r2SCAN+U, harmonic predicts that FeNi₅Li₃O₉ (space group C2/m) has a lattice vibrational entropy at 298 K from r²SCAN+U harmonic phonons of 308 J/(mol K), a lowest phonon frequency at cell-doubling wave vectors (r2SCAN+U, negative if imaginary) of 85 cm-1, a first phononic bandgap edge ratio f_upper/f_lower from r2SCAN+U (1 when there is no gap) of 1, an ω_max(Γ) (r2SCAN+U, no LO-TO splitting) of 576 cm-1, a r2SCAN+U most negative phonon frequency (0 if no imaginary modes) of 0 cm-1 and a r2SCAN+U frequency of the lowest zone-center optical mode (imaginary reported as negative) of 145 cm-1.
harmonic phonons (r2SCAN+U, with PBEsol+U's Born charges) gives Zn₂FeP₂O₈ (space group P-3) a lattice vibrational entropy at 298 K from r²SCAN+U harmonic phonons of 239 J/(mol K), a lowest phonon frequency at cell-doubling wave vectors (r2SCAN+U, negative if imaginary) of 37 cm-1, a first phononic bandgap edge ratio f_upper/f_lower from r2SCAN+U (1 when there is no gap) of 1.08, an ω_max(Γ) (r2SCAN+U, no LO-TO splitting) of 1211 cm-1, a r2SCAN+U most negative phonon frequency (0 if no imaginary modes) of 0 cm-1 and a r2SCAN+U frequency of the lowest zone-center optical mode (imaginary reported as negative) of 83 cm-1.
harmonic phonons (r2SCAN+U, with PBE+U's Born charges) predicts that wurtzite MnO has a lattice vibrational entropy at 298 K from r²SCAN+U harmonic phonons of 47.8 J/(mol K), a lowest phonon frequency at cell-doubling wave vectors (r2SCAN+U, negative if imaginary) of 57 cm-1, a first phononic bandgap edge ratio f_upper/f_lower from r2SCAN+U (1 when there is no gap) of 1.43, an ω_max(Γ) (r2SCAN+U, no LO-TO splitting) of 493 cm-1, a r2SCAN+U most negative phonon frequency (0 if no imaginary modes) of 0 cm-1 and a r2SCAN+U frequency of the lowest zone-center optical mode (imaginary reported as negative) of 76 cm-1. Measurements on MnO (Fm-3m) find a standard entropy of 59.71 J/(mol K) (298.15 K). Measurements on MnO (antiferromagnetic, rhombohedrally distorted rocksalt, Fm-3m) find a highest zone-centre phonon of 292 cm⁻¹ (single crystal, 5 K, far-infrared reflectivity).
harmonic phonons (r2SCAN+U, with PBEsol+U's Born charges) gives MoCuF₆ (space group P-1) a lattice vibrational entropy at 298 K from r²SCAN+U harmonic phonons of 196.8 J/(mol K), a lowest phonon frequency at cell-doubling wave vectors (r2SCAN+U, negative if imaginary) of 44 cm-1, a first phononic bandgap edge ratio f_upper/f_lower from r2SCAN+U (1 when there is no gap) of 1.06, an ω_max(Γ) (r2SCAN+U, no LO-TO splitting) of 603 cm-1, a r2SCAN+U most negative phonon frequency (0 if no imaginary modes) of 0 cm-1 and a r2SCAN+U frequency of the lowest zone-center optical mode (imaginary reported as negative) of 114 cm-1.
harmonic phonons (r2SCAN+U, with PBEsol+U's Born charges) gives WScO₄ (space group Cmmm) a lattice vibrational entropy at 298 K from r²SCAN+U harmonic phonons of 108.0 J/(mol K), a lowest phonon frequency at cell-doubling wave vectors (r2SCAN+U, negative if imaginary) of 55 cm-1, a first phononic bandgap edge ratio f_upper/f_lower from r2SCAN+U (1 when there is no gap) of 1, an ω_max(Γ) (r2SCAN+U, no LO-TO splitting) of 836 cm-1, a r2SCAN+U most negative phonon frequency (0 if no imaginary modes) of 0 cm-1 and a r2SCAN+U frequency of the lowest zone-center optical mode (imaginary reported as negative) of 115 cm-1.
harmonic phonons (r2SCAN+U, with PBEsol+U's Born charges) predicts that Mn₂Li₇O₆F₃ (space group C2/m) has a lattice vibrational entropy at 298 K from r²SCAN+U harmonic phonons of 263 J/(mol K), a lowest phonon frequency at cell-doubling wave vectors (r2SCAN+U, negative if imaginary) of 43 cm-1, a first phononic bandgap edge ratio f_upper/f_lower from r2SCAN+U (1 when there is no gap) of 1, an ω_max(Γ) (r2SCAN+U, no LO-TO splitting) of 725 cm-1, a r2SCAN+U most negative phonon frequency (0 if no imaginary modes) of 0 cm-1 and a r2SCAN+U frequency of the lowest zone-center optical mode (imaginary reported as negative) of 80 cm-1.